[PBEsol] Mg4WTe3O16 (C2), -3% biaxial strain in the (001) plane: hole effective mass (harmonic mean over directions) = 4.736 m0, strain energy E_s = 18.14 meV/atom, average in-plane normal stress (+ tensile, − compressive) = -8.907 GPa
[r2SCAN+rVV10] Sc2CF2 (P-3m1, No. 164) (remark: doubtful): hole effective mass (harmonic mean over directions) = 1.072 m0, C33 = 60.05 GPa, Poisson's ratio from the Hill-averaged bulk and shear moduli = 0.210, polycrystalline longitudinal sound velocity = 6.752 km/s
[r²SCAN] LuCuOTe (P4/nmm, No. 129) (remark: doubtful): hole effective mass (harmonic mean over directions) = 0.460 m0
[LDA] MgCuP (F-43m): hole effective mass (harmonic mean over directions) = 0.225 m0
[PBEsol] Ba4AgAuO6 (Cmcm, No. 63), at 5 GPa: hole effective mass (harmonic mean over directions) = 0.689 m0
[LDA] WSe2 (P-6m2, No. 187), at 2 GPa: hole effective mass (harmonic mean over directions) = 0.801 m0; vs experiment: WSe2 (monolayer, P63/mmc): hole mass 0.45 m_e (monolayer, temperature dependence of Shubnikov-de Haas oscillation amplitude)
[SCAN+rVV10] Na2CdGeS4 (I-4, No. 82) (remark: doubtful): hole effective mass (harmonic mean over directions) = 0.721 m0
[WC] K3F2Cl (P-3m1, No. 164): hole effective mass (harmonic mean over directions) = 2.121 m0, Hill-averaged shear modulus G_H = 15.19 GPa, modulus of elasticity (Hill average) = 38.39 GPa, C11 = 44.86 GPa, C12 = 16.22 GPa
[rVV10] AlAsSiS (P3m1, No. 156), isolated sheet, 3 layers: hole effective mass (harmonic mean over directions) = 0.188 m0
[rVV10] ordered SiSe1.5S0.5 (P21, No. 4): hole effective mass (harmonic mean over directions) = 1.204 m0, Hill-averaged shear modulus G_H = 10.12 GPa, modulus of elasticity (Hill average) = 25.83 GPa, highest Γ-point phonon frequency of the simulation cell = 490.3 cm-1, mixing energy relative to SiS2 and SiSe2 in the P21/c structure = 2.557 meV/atom, Poisson's ratio from the Hill-averaged bulk and shear moduli = 0.277